{"formula": "Nd3Ni2B2N3", "sg": "I4/mmm", "xc": "r2SCAN", "bulk modulus B [GPa]": 168}
{"formula": "FeIr5", "sg": "Cmmm", "xc": "r2SCAN", "bulk modulus B [GPa]": 326}
{"formula": "ordered Ga0.8Al0.2Sb", "sg": "Imm2, #44", "xc": "r2SCAN+rVV10", "bulk modulus B [GPa]": 56}
{"formula": "Fe5SiB2", "sg": "I4/mcm, #140", "xc": "r2SCAN", "bulk modulus B [GPa]": 205}
{"formula": "SiTe", "sg": "Fm-3m", "xc": "r2SCAN+rVV10", "bulk modulus B [GPa]": 57}
{"formula": "Ba2Fe6O11 (barium iron oxide)", "sg": "Pnnm, #58", "xc": "r2SCAN+U", "bulk modulus B [GPa]": 99}
{"formula": "Hg3Sb2AsP3", "sg": "P31m, #157", "xc": "rVV10", "bulk modulus B [GPa]": 22}
{"formula": "La4Mn6O19 (lanthanum manganese oxide)", "sg": "I23, #197", "xc": "r2SCAN+U", "bulk modulus B [GPa]": 150}
{"formula": "chalcopyrite-type zinc silicon phosphide", "experiment": "bulk modulus 97.5 GPa (powder)", "xc": "HSE06", "bulk modulus B [GPa]": 92}
{"formula": "intermetallic BaCdInBi2", "sg": "P6_3/mmc, #194", "xc": "r2SCAN+rVV10", "bulk modulus B [GPa]": 36}
{"formula": "BaFeSi4O10", "sg": "P4/ncc", "experiment": "bulk modulus 62 GPa (gillespite I (tetragonal), single crystal, isothermal, static compression)", "xc": "BEEF-vdW", "bulk modulus B [GPa]": 80}
{"formula": "TlCu3S2 (thallium copper sulfide)", "sg": "C2/m, #12", "xc": "r2SCAN+rVV10", "bulk modulus B [GPa]": 58}
{"formula": "Zr5In2C3 (zirconium indium carbide)", "sg": "R-3m, #166", "xc": "r2SCAN", "bulk modulus B [GPa]": 138}
{"formula": "Y4GeAs3", "sg": "Pm-3m", "xc": "r2SCAN", "bulk modulus B [GPa]": 79}
{"formula": "MgPd3As (magnesium palladium arsenide)", "sg": "C2/m, #12", "xc": "r2SCAN+rVV10", "bulk modulus B [GPa]": 132}
{"formula": "CaNiSi2 (calcium nickel silicide)", "sg": "P6_3/mmc, #194", "xc": "PBEsol", "bulk modulus B [GPa]": 89}
{"formula": "AgTl2AsTe2", "sg": "I-4m2", "xc": "PET-MAD-S 1.6 (machine-learned potential)", "bulk modulus B [GPa]": 43}
{"formula": "Bi2ZnCrO6 (bismuth zinc chromium oxide)", "sg": "P1, #1", "xc": "r2SCAN+U", "bulk modulus B [GPa]": 81}
{"formula": "Nb2Pd9Te (niobium palladium telluride)", "sg": "P4/mmm, #123", "xc": "r2SCAN", "bulk modulus B [GPa]": 165}
{"formula": "WMo3Te2Se2S4", "sg": "P3m1", "xc": "r2SCAN+rVV10", "bulk modulus B [GPa]": 53}
{"formula": "pyrochlore Rh2Y2O7", "xc": "r2SCAN", "bulk modulus B [GPa]": 209}
{"formula": "intermetallic LaYAgGa", "sg": "F-43m, #216", "xc": "r2SCAN", "bulk modulus B [GPa]": 63}
{"formula": "C3H4BN2Cl3", "sg": "P-1, #2", "xc": "r2SCAN+rVV10", "bulk modulus B [GPa]": 14}
{"formula": "Ti2Ge", "sg": "P63/mmc", "xc": "r2SCAN", "bulk modulus B [GPa]": 137}
{"formula": "intermetallic Co2Rh", "sg": "I4/mmm, #139", "xc": "r2SCAN", "bulk modulus B [GPa]": 217}
{"formula": "Cs2AgAuCl6", "sg": "I4/mmm", "xc": "r2SCAN+rVV10", "bulk modulus B [GPa]": 23}
{"formula": "Au2CdGeSe2S2", "sg": "C2, #5", "xc": "r2SCAN+rVV10", "bulk modulus B [GPa]": 42}
{"formula": "Nb5Sb4 (niobium antimonide)", "sg": "I4/m, #87", "xc": "PBEsol", "bulk modulus B [GPa]": 109}
{"formula": "Al2Ga3Y3O12 garnet", "xc": "r2SCAN", "bulk modulus B [GPa]": 180}
{"formula": "intermetallic BaLaZn2", "sg": "P4/mmm, #123", "xc": "r2SCAN", "bulk modulus B [GPa]": 34}
{"formula": "chromium diboride", "sg": "I4_1/amd, #141", "experiment": "CrB2 (P6/mmm): bulk modulus 230 GPa (powder, high-pressure X-ray diffraction)", "xc": "r2SCAN", "bulk modulus B [GPa]": 260}
{"formula": "BeCdHgSe3 (beryllium cadmium mercury selenide)", "sg": "Cm, #8", "xc": "PET-MAD-S 1.6 (machine-learned potential)", "bulk modulus B [GPa]": 55}